r²SCAN predicts that monoclinic yttrium fluoroselenide (space group P21/m) (for T = 300 K) has a lattice thermal conductivity of 2.7 W/(m K), an isotopically pure lattice thermal conductivity of 2.7 W/(m K), a lattice thermal conductivity in 100 nm grains of 2.0 W/(m K), a lattice thermal diffusivity of 1.5 mm²/s, an isochoric heat capacity of 1.77 MJ/(m³ K) and a heat capacity weighted anharmonic linewidth percent of frequency of 3.6.

r²SCAN gives SrZrSi2O7 (space group C2) (at 600 K) a lattice thermal conductivity of 2.0 W/(m K), an isotopically pure lattice thermal conductivity of 2.0 W/(m K), a lattice thermal conductivity in 100 nm grains of 1.9 W/(m K), a lattice thermal diffusivity of 0.69 mm²/s, an isochoric heat capacity of 2.83 MJ/(m³ K) and a heat capacity weighted anharmonic linewidth percent of frequency of 4.3.

r²SCAN gives rhombohedral ScZr3F15 (space group R-3c) (for T = 600 K) a lattice thermal conductivity of 2.1 W/(m K), an isotopically pure lattice thermal conductivity of 2.1 W/(m K), a lattice thermal conductivity in 100 nm grains of 2.0 W/(m K), a lattice thermal diffusivity of 0.65 mm²/s, an isochoric heat capacity of 3.20 MJ/(m³ K) and a heat capacity weighted anharmonic linewidth percent of frequency of 7.2.

r2SCAN+U gives rhombohedral SrNi2V2O8 (space group R-3) (for T = 300 K) a lattice thermal conductivity of 1.8 W/(m K), an isotopically pure lattice thermal conductivity of 1.8 W/(m K) and an isochoric heat capacity of 2.61 MJ/(m³ K).

r²SCAN gives monoclinic Mg2Rh3O8 (space group C2/m) (for T = 600 K) a lattice thermal conductivity of 4.9 W/(m K), an isotopically pure lattice thermal conductivity of 4.9 W/(m K), a lattice thermal conductivity in 100 nm grains of 4.0 W/(m K), a lattice thermal diffusivity of 1.4 mm²/s, an isochoric heat capacity of 3.40 MJ/(m³ K) and a heat capacity weighted anharmonic linewidth percent of frequency of 2.8.

r2SCAN+U predicts that monoclinic CoMn2SiO4 (space group Cm) (for T = 300 K) has a lattice thermal conductivity (a) of 3.6 W/(m K), a lattice thermal conductivity (b) of 3.7 W/(m K) and a lattice thermal conductivity (c) of 2.9 W/(m K).

r²SCAN predicts that α-zirconium sulfate (for T = 300 K) has a lattice thermal conductivity (c) of 1.0 W/(m K).

r²SCAN predicts that Mg5MnSe6 (space group C2/m) (at 300 K) has a lattice thermal conductivity of 4.8 W/(m K), an isotopically pure lattice thermal conductivity of 4.8 W/(m K), a lattice thermal conductivity in 100 nm grains of 2.7 W/(m K), a lattice thermal diffusivity of 2.5 mm²/s, an isochoric heat capacity of 1.92 MJ/(m³ K) and a heat capacity weighted anharmonic linewidth percent of frequency of 3.3.

r²SCAN gives tetragonal ordered Sr0.5Ca0.5F2 (space group I41/amd) (for T = 300 K) a lattice thermal conductivity (a) of 4.7 W/(m K), a lattice thermal conductivity (b) of 4.7 W/(m K) and a lattice thermal conductivity (c) of 4.9 W/(m K). In experiments on Sr0.5Ca0.5F2 (alloy, Fm-3m), the thermal conductivity is 3.38 W/(m K) (295 K).

r2SCAN+rVV10 gives rhombohedral SrCr4Se8 (space group R-3m) (for T = 600 K) (remark: metallic, and in good metals electrons carry most of the heat; the lattice part leaves out scattering by electrons, so may be too high) a lattice thermal conductivity (a) of 1.7 W/(m K), a lattice thermal conductivity (b) of 1.7 W/(m K) and a lattice thermal conductivity (c) of 0.54 W/(m K).

r2SCAN+U gives tetragonal MnTiGeO6 (space group P42nm) (for T = 600 K) a lattice thermal conductivity (a) of 7.7 W/(m K), a lattice thermal conductivity (b) of 7.7 W/(m K) and a lattice thermal conductivity (c) of 9.8 W/(m K).

r²SCAN gives hexagonal La2Si3O9 (space group P63/m) (for T = 600 K) a lattice thermal conductivity (a) of 1.8 W/(m K), a lattice thermal conductivity (b) of 1.8 W/(m K) and a lattice thermal conductivity (c) of 1.6 W/(m K).